Calculated properties

ordered Mg₀.₂Hg₀.₄Cd₀.₄Te (I4̄m2), light: lamp, lifetime: 1, gap: HSE06, bands: semilocal; a photovoltaic cell's simulation (drift-diffusion, with HSE06's gap and AMSET on r²SCAN's bands); η_cell under lamp irradiation 2.88 %; PV cell open circuit voltage under lamp irradiation 0.16 V; short-circuit current per unit incident power under lamp illumination 388 mA/W; FF under lamp light 46 %
La₅OSi₃ (P6₃/mcm); r2SCAN meta-GGA; EFG tensor eigenvalue Vzz for Si 2.87 ×10²¹ V/m²; asymmetry parameter of the electric field gradient at Si 0.23; EFG tensor eigenvalue Vzz for O 0.74 ×10²¹ V/m²; asymmetry parameter of the electric field gradient at O 0.00; magnitude of e²qQ/h at the O site 0.461 MHz; highest NQR transition frequency for O 0.138 MHz
Li2Nd2Ge3 (Cmcm); r2SCAN meta-GGA; maximum ρλ over the transport axes 123 ×10⁻¹⁶ Ω m²
Ag₂ScZn₁₀ (Fmmm); r2SCAN meta-GGA; reflectivity at 450 nm 62 %; reflectivity at 550 nm 57 %; reflectivity at 633 nm 60 %; reflectivity at 650 nm 61 %
Ni4Ag (I4/m); SevenNet-l3i5 (machine-learned potential); bulk modulus B0 184 GPa
BaO₄Rh₂ (Pmmn); r2SCAN meta-GGA; bulk modulus B0 131 GPa
IrNb (P2/m); DFT (PBEsol); wavenumber of the lowest-lying optical phonon at the Brillouin zone centre (negative if imaginary) 86.74 cm^-1
Cu₂Sc₂Si₃ (P2₁/m), point defect Cu_Sc⁰ (12-fold site), supercell size: 28 atoms; r²SCAN+D3(BJ); DOS near EF (about ±0.4 eV) 0.234 states/eV per atom
SrMg3Cu2 (P6/mmm), on the lattice of SrMg3Ag2; OFR2; calculated energy band gap 0.0 eV
Ge₂O₆Si (P4₂/mnm); evGW0; calculated energy band gap 6.0 eV
BaFe₂Se₃ (Pnma); vdW-DF2; spin magnetic moment μS on the iron atom 2.94 Bohr magnetons; vs expt.: ordered moment 2.8 μB (orthorhombic Pnma, powder, for Fe, neutron scattering)
HfO₇PbSi₂ (C2); r²SCAN shifted to the HSE06 gap; long-wavelength refractive index 1.89; high-frequency dielectric constant ε∞ 3.58; n at 589 nm 1.92; long-wavelength birefringence 0.067; double refraction for 589 nm light 0.071; Abbe coefficient 39
Cu5AlSi2 (Pbam); r2SCAN meta-GGA; wavelength at the reflectance minimum 400 nm; reflectivity at the dip 46 %
C₁₄H₁₅N₅O (P1̄); r²SCAN+rVV10; formation energy 0.0 eV per atom
La2Pd6SnB (R-3m); r2SCAN meta-GGA; volume 19 A^3/atom
AsCsHK (P3m1); B1WC; calculated smallest direct gap 2.040 eV
ZnInGaO4 (R3m), Zr on In's site; r²SCAN with HSE06 band edges (remark: further charges may be stable); donor level (+1/0) below Ec 0.03 eV
AlAuHg₂S₄ (I4̄2m); DFT (PBEsol); wavenumber of the lowest-lying optical phonon at the Brillouin zone centre (negative if imaginary) 11.91 cm^-1
AgAsS (Pnma), holes; r²SCAN + SOC (remark: The undoped crystal's own electrons and holes change the coefficient by 10 μV/K or more up to 10¹⁸ per cm³ at 300 K, up to 10¹⁹ at 600 K and up to 10²⁰ at 900 K, and the second set's often at heavier doping and lower temperature too. Those values, of which some even have their sign reversed, hang on the gap, and on giving electrons and holes the same relaxation time. r2SCAN usually makes a gap too narrow. HSE06 gives these bands a gap of 0.60 eV); 300 K Seebeck coefficient when doped to 1e+18 carriers per cubic centimeter 89 uV/K; 300 K Seebeck coefficient when doped to 1e+19 carriers per cubic centimeter 174 uV/K; 300 K Seebeck coefficient when doped to 1e+20 carriers per cubic centimeter 62 uV/K; 300 K Seebeck coefficient when doped to 1e+21 carriers per cubic centimeter 42 uV/K
CaRu6P4 (P-6m2); r2SCAN meta-GGA; mean atoms-in-molecules (AIM) basin volume for Ca 11.5 Å^3; mean atoms-in-molecules (AIM) basin volume for Ru 14.5 Å^3; mean atoms-in-molecules (AIM) basin volume for P 13.6 Å^3
TaNi3 on GaSb(110); r2SCAN meta-GGA; energy per unit interface area 0.85 J m-2
CrO₈RuSr₄ (Cmmm); r²SCAN+U; μ_Cr 2.23 Bohr magnetons; μ_Ru -1.42 Bohr magnetons
CsKPuF6 (P-31c); r2SCAN meta-GGA; formation energy -3.5 eV per atom
Pmmn CuTe(001) on Fm-3m LiF(100); r²SCAN+rVV10 (remark: this method failed a lab check: work of separation); work per unit area to separate the interface into two free surfaces 0.243 J m-2
CoNiSn (P6̄2m); MACE-MPA-0 (machine-learned potential); bulk modulus B0 140 GPa
B₂Co₅Ta₂Zn (P4/mbm); r2SCAN meta-GGA; EFG tensor eigenvalue Vzz for Ta 16.4 ×10²¹ V/m²; asymmetry parameter of the electric field gradient at Ta 0.15; magnitude of e²qQ/h at the Ta site 1261 MHz; highest NQR transition frequency for Ta 270 MHz; EFG tensor eigenvalue Vzz for Zn 1.94 ×10²¹ V/m²; asymmetry parameter of the electric field gradient at Zn 0.00
VIr3 (Pm-3m); vdW-DF3-opt2; DOS near EF (about ±0.2 eV) 0.562 states/eV per atom; mean magnitude of the group velocity on the Fermi surface 4.723 10⁵ m/s; E − E(P63/mmc) 23.16 meV per atom
glassy 79Ta₂O₅-21La₂O₃ (mol%); r²SCAN+rVV10 (remark: a learned potential made the glass); mass density ρm 7.441 g cm⁻³; E-modulus 86.7 GPa; mean cation coordination number 6.07; average bond distance 2.108 Å; ΔE_form -3.20 eV per atom
(0 1 0) CaN₂OW surface (Pmc2₁), outermost layer O, subsurface Ca; r2SCAN meta-GGA; surface relaxation Δz of the outer O atoms (relative to the slab center, outward positive) -0.15 Å
ordered Ga₀.₂₅Al₀.₇₅As (P4̄3m); r2SCAN meta-GGA; average on-site IFC (Ga) 148 N/m; average on-site IFC (Al) 162 N/m; average on-site IFC (As) 178 N/m
Al₂MgN₄Si (I4̄2m), point defect Mg_Al; HSE06 hybrid DFT (remark: further charges may be stable); acceptor level (0/-1) above Ev 0.78 eV; acceptor level (0/-1) below Ec 3.70 eV
alpha-GaGeLiO₄; HSE06 hybrid DFT; formation energy -2.0 eV per atom